First-principles data

| crystal | symmetry | case | measured | functional | remark | result |
|---|---|---|---|---|---|---|
| Cl1 O4 Sb2 Yb1 | P2₁/c | - | - | r2SCAN | - | density 6.61 g/cm³; energy above competing phases 10 meV/atom; cohesive energy 4.54 eV/atom |
| Ge1 La1 Li2 N2 | P2₁/m | - | - | r²SCAN+rVV10, from the Fermi surface | - | mean plasma frequency 2.86 eV |
| Al2 Nb1 Ru1 | I-4m2 | - | - | PBE | doubtful: it includes the strain energy of another functional's geometry | formation energy -0.4 eV/atom |
| Nowotny–Juza LiZnP | - | external pressure of 6 GPa | LiZnP (F-43m) at ambient pressure: volume = 16.08 Å³/atom (diffraction) | PBEsol | - | volume 14 Å³/atom |
| RbHgScSe3 | Cmcm | - | - | r²SCAN, of the electrons alone, at long wavelengths | - | birefringence 0.680; refractive index 2.538 |
| La2 Sb3 Yb2 | I2₁3 | pair: La Yb | - | a learned potential, in random cells that it relaxed and DFT didn't | - | ordering energy by a learned potential -20 meV per atom |
| fergusonite LaNbO4 | C2/c | - | band gap = 4.35 eV (monoclinic fergusonite, powder, UV-vis diffuse reflectance) | HSE06@PBE | - | computed smallest direct gap 5.785 eV |
| Ca1 N1 Sr1 | R3m | - | - | r2SCAN | - | magnetic moment 0.0 μB/atom |